BaMgSe2 (space group R-3m)
functional: r²SCANh
calculated E$_{g}$: 2.7 eV

rubidium silicofluoride (Rb$_{2}$SiF$_{6}$) (space group P-3m1, No. 164)
functional: HSE06 hybrid DFT
calculated E$_{g}$: 9.3 eV

cubic barium dichloride
functional: optB88-vdW
calculated E$_{g}$: 5.6 eV

S$_{3}$O$_{8}$ (space group P1, No. 1)
functional: r²SCAN+rVV10
calculated E$_{g}$: 4.9 eV

rock-salt BaO (space group Fm-3m)
functional: evGW0
calculated E$_{g}$: 4.0 eV
experiment: band gap = 4.2 eV (single crystal)

Cs$_{2}$AuBi (space group Cmcm, No. 63)
functional: r²SCAN+rVV10
calculated E$_{g}$: 1.2 eV

rock-salt magnesium monosulfide (space group Fm-3m, No. 225), [001] axis strained by +3%, remaining dimensions unchanged
functional: RPBE
calculated E$_{g}$: 2.8 eV

RbAgCdAs4 (space group I-4m2)
functional: HSE06 hybrid DFT
calculated E$_{g}$: 0.0 eV

AgAl3Te5 (space group Cc)
functional: HSE06 hybrid DFT
calculated E$_{g}$: 2.2 eV

Ba$_{4}$Sr$_{2}$Al$_{9}$ (space group R-3m, No. 166)
functional: r2SCAN meta-GGA
calculated E$_{g}$: 0.0 eV

wurtzite beryllium monoxide (space group P6$_{3}$mc, No. 186), under biaxial strain of -0.5% in the (0001) plane
functional: HSE06@PBE
calculated E$_{g}$: 9.6 eV
experiment: unstrained BeO (P63mc): band gap = 10.5 eV

tetragonal strontium molybdate(VI)
functional: HSE06 hybrid DFT
calculated E$_{g}$: 5.2 eV

InAl3P4 (space group P-43m)
functional: GGA-PBE
calculated E$_{g}$: 1.8 eV

NiSi$_{8}$ (space group R3m, No. 160)
functional: r2SCAN meta-GGA
calculated E$_{g}$: 0.0 eV

Hf5ZrNi3Pt3Ge6 (space group Pmm2)
functional: DFT-LDA
calculated E$_{g}$: 0.4 eV

NaMgSb (space group Pnma, No. 62)
functional: HSE06+D3
calculated E$_{g}$: 1.7 eV

MoP (space group P-6m2)
functional: r2SCAN meta-GGA
calculated E$_{g}$: 0.0 eV
experiment: band gap = 0 eV (a metal, no gap)

NiAl$_{2}$ (space group P-3m1, No. 164)
functional: rSCAN
calculated E$_{g}$: 0.0 eV

CuAlGe$_{2}$As$_{4}$ (space group I-42m, No. 121)
functional: HSE06 hybrid DFT
calculated E$_{g}$: 0.0 eV

Be(OH)F (space group Cc)
functional: r2SCAN meta-GGA
calculated E$_{g}$: 7.1 eV

LaIrS$_{6}$ (space group R-3, No. 148)
functional: r2SCAN meta-GGA
calculated E$_{g}$: 1.2 eV

LuBiCl6 (space group P21/m)
functional: HSE06 hybrid DFT
calculated E$_{g}$: 4.5 eV

ordered Mg$_{0.5}$Zn$_{0.5}$O (space group P-6m2, No. 187), under biaxial strain of +1% in the (0001) plane
functional: PBEsol+D3(BJ)
calculated E$_{g}$: 0.9 eV
experiment: Mg0.5Zn0.5O (alloy): band gap = 4.5 eV (film, metastable solid solution)

Mn$_{2}$C (space group Pbcn, No. 60)
functional: r2SCAN meta-GGA
calculated E$_{g}$: 0.0 eV

Li2ZnCdAs2 (space group P-4m2)
functional: DFT-LDA
calculated E$_{g}$: 0.3 eV

TiVO4 (space group P21/c), -2.4% uniaxial strain along [100]
functional: GGA-PBEsol
calculated E$_{g}$: 0.0 eV

HfSn$_{2}$SiO$_{8}$ (space group Pmmm, No. 47)
functional: GGA-PBEsol
calculated E$_{g}$: 1.6 eV

B1 lead monotelluride
functional: optB88-vdW
calculated E$_{g}$: 0.9 eV
experiment: band gap = 0.31 eV (direct)

TlVF$_{6}$ (space group R-3, No. 148)
functional: HSE06 hybrid DFT
calculated E$_{g}$: 2.8 eV

CdBeSiSe$_{4}$ (space group I-4, No. 82)
functional: GW (G0W0 from r²SCAN)
calculated E$_{g}$: 3.1 eV

beta-HfNBr (space group R-3m)
functional: HSE06 hybrid DFT
calculated E$_{g}$: 2.8 eV

GaAl$_{2}$P$_{2}$Sb (space group I-4m2, No. 119)
functional: GGA-PBEsol
calculated E$_{g}$: 0.9 eV